Mg2MnRh3 [Cmmm] / r2SCAN (remark: metallic, and in good metals electrons carry most of the heat) / bulk modulus divided by modulus of rigidity: 1.86 / speed of longitudinal sound waves: 5.53 km s⁻¹ / shear-wave speed c$_{s}$: 3.09 km s⁻¹ / average speed of sound: 3.44 km s⁻¹ / characteristic Debye temperature Θ: 421 K / glass limit of κ$_{lat}$: 1.1 W m⁻¹ K⁻¹
Ag1 Cu3 [P4/nmm, no. 129] / r²SCAN, from the Fermi surface / average Drude plasma frequency: 8.62 eV
cadmium stannate [Pbam, no. 55], +1.2% biaxial strain in the (100) plane / evGW@r²SCAN / theoretical VBM–CBM gap: 1.93 eV
Ba1 Gd1 Li1 O3 [Cmcm, no. 63] / r²SCAN shifted to the HSE06 gap / refractive index in the long-wavelength limit: 1.92 / electronic dielectric constant: 3.70 / real refractive index (589 nm): 1.96 / optical birefringence (λ → ∞): 0.049 / optical birefringence at 589 nm: 0.054 / Abbe coefficient: 38
Al1 Co1 Mn1 Rh1 [P$\bar{4}$3m, no. 215] / r2SCAN / ΔE relative to the F$\bar{4}$3m configuration: 19.78 meV per atom / ν (Hill average): 0.255 / polycrystalline longitudinal sound velocity: 6.099 km s⁻¹ / speed of sound (shear waves, polycrystal): 3.500 km s⁻¹ / θ$_{D}$ from elastic constants: 494.8 K
ordered Ba$_{0.25}$Sr$_{0.75}$Mg$_{2}$ [P3m1, no. 156] / r2SCAN / principal component of the electric field gradient at the barium site: 1.27 ×10²¹ V/m² / asymmetry parameter of the electric field gradient at Ba: 0.00 / size of the Ba NMR quadrupolar coupling C$_{Q}$: 7.27 MHz / position of the highest-frequency peak in the barium NQR spectrum: 3.64 MHz
tetragonal TiAl (101) on a rhombohedral Bi$_{2}$Te$_{3}$ (0001) substrate / r²SCAN+rVV10 / shortest interatomic distance across the interface: 2.62 Å
Ti2Mo3Al5 [C2/m] / r2SCAN / average volume per atom: 15.4 A^3/atom
RbHoS2 [R-3m] / r²SCAN+rVV10 / principal component of the electric field gradient at the rubidium site: -7.23 ×10²¹ V/m² / asymmetry parameter of the electric field gradient at Rb: 0.00 / size of the Rb NMR quadrupolar coupling C$_{Q}$: 23.3 MHz / position of the highest-frequency peak in the rubidium NQR spectrum: 11.7 MHz
Ga1 La4 Mg1 Zn2 [R$\bar{3}$m, no. 166] / r2SCAN / average partial charge on lanthanum by Bader partitioning: 1.03 e / average partial charge on magnesium by Bader partitioning: -0.01 e / average partial charge on zinc by Bader partitioning: -1.28 e / average partial charge on gallium by Bader partitioning: -1.56 e
Ca1 Cr1 O8 P2 [C2/m, no. 12] / r²SCAN+U / elastic modulus c$_{46}$: -9.9 GPa
1L-BiOCl supported on Ti (10$\bar{1}$1) / r²SCAN+rVV10 with HSE06 band edges (remark: the sheet didn't stay whole; this method failed a lab check: a barrier's change between two contacts, against spectra) / barrier height Φ$_{Bp}$: 2.75 eV
Cu3 Mn1 Pt4 [Pmmm, no. 47] / PBEsol / average volume per atom: 13.4 A^3/atom
LiSr2CoN2 [P42/mnm] / r2SCAN / ΔE$_{f}$: -0.66 eV atom⁻¹
Be1 S2 Zn1 [R3m, no. 160] / HSE06 / theoretical VBM–CBM gap: 3.89 eV
Al2 B2 Fe2 Pd1 [Cmmm, no. 65] / r2SCAN / elastic modulus c$_{11}$: 359 GPa / elastic modulus c$_{12}$: 153 GPa / elastic modulus c$_{13}$: 110 GPa / elastic modulus c$_{22}$: 291 GPa / elastic modulus c$_{23}$: 146 GPa / elastic modulus c$_{33}$: 334 GPa
At3 Cs1 Rb2 [P$\bar{3}$m1, no. 164], -0.5% biaxial strain in the (0001) plane / MS0 / theoretical minimum vertical band gap: 3.638 eV
Ba3 O6 Ru1 Y1 [R$\bar{3}$c, no. 167] / r2SCAN / K$_{0}$: 108 GPa
O2 S2 Sr2 Zr1 [I4/mmm, no. 139] / r2SCAN / nearest-neighbour Zr–O distance: 2.10 Å / nearest-neighbour Zr–S distance: 2.58 Å / nearest-neighbour Sr–O distance: 2.94 Å
strontium metavanadate [C222, no. 21], electrons in the conduction band / r²SCAN + SOC / Seebeck coefficient (1e+18 cm⁻³ doping, 900 K): -789 μV K⁻¹ / Seebeck coefficient (1e+19 cm⁻³ doping, 900 K): -590 μV K⁻¹ / Seebeck coefficient (1e+20 cm⁻³ doping, 900 K): -392 μV K⁻¹ / Seebeck coefficient (1e+21 cm⁻³ doping, 900 K): -191 μV K⁻¹
In3 Ru1 [P4$_{2}$/mnm, no. 136] / Boltzmann equation in the hybrid HSE06 / off-diagonal fraction κ$_{OD}$/κ$_{L}$ at 300 K from phonon Boltzmann transport at the HSE06 level: 4.60 % / anisotropy factor κ$_{lat}$(max)/κ$_{lat}$(min) at T = 300 K from the BTE with the HSE06 hybrid functional: 1.20 / phonon thermal conductivity κ$_{ph}$ in the direction where it is lowest, from the Boltzmann equation with HSE06 at 300 K: 3.79 W m⁻¹ K⁻¹ / mode-averaged relative phonon linewidth ⟨Γ/ω⟩ (HSE06 + BTE, 300 K): 1.08 % / average lattice thermal conductivity at 300 K (HSE06): 4.28 W m⁻¹ K⁻¹ [experiment: thermal conductivity = 2 W/(m K) (polycrystal, 290 K, steady state)]
In1 Mg1 Sn2 [P4/mmm, no. 123] / r2SCAN / DOS at the Fermi level (SOC included): 0.46 per eV per atom
ScNiRuAl [Pmmm] / r2SCAN / real part of the relative permittivity at 633 nm: -2.4 / Im(ε) at 633 nm: 20
As4 Mg1 Pt3 Sr2 [P$\bar{4}$m2, no. 115] / r2SCAN / average volume of strontium atoms by Bader partitioning: 18.3 Å3 / average volume of magnesium atoms by Bader partitioning: 6.3 Å3 / average volume of platinum atoms by Bader partitioning: 24.4 Å3 / average volume of arsenic atoms by Bader partitioning: 22.3 Å3
amorphous Ga0.8La0.2O1.5 on GaN / r2SCAN (remark: a learned potential made the glass) / dielectric layer mass density: 5.166 g/cm^3 / gate dielectric optical permittivity ε$_{opt}$: 3.494
pyrochlore Bi$_{2}$Ru$_{2}$O$_{7}$ (100) on a tetragonal TiAlN$_{2}$ (001) [rock salt (100)] substrate / r²SCAN+rVV10 / W$_{sep}$: 2.10 J/m² / shortest interatomic distance across the interface: 1.75 Å / junction contact potential: 3.07 eV
F6 K1 Rh1 [R$\bar{3}$, no. 148], -2% biaxial strain in the (10-10) plane / LDA / magnetization M: 0.25 μ_B/atom
C$_{9}$H$_{9}$Cl$_{3}$ [P$\bar{1}$, no. 2] / r²SCAN+rVV10 / m$_{e}$*: 2.60 m0
Li1 O3 Sc2 [P6$_{3}$/mmc, no. 194] / r2SCAN / average volume per atom: 10.6 A^3/atom
Fe2 Na3 O6 Sb1 [C2/m, no. 12] / r²SCAN+U / magnetization M: 0.00 μ_B/atom
Al2 Ni1 Rh1 [R3m, no. 160] / PBEsol / ΔE$_{f}$: -0.27 eV atom⁻¹
TaCo2B2 [C2/m] / r2SCAN / K$_{0}$: 279 GPa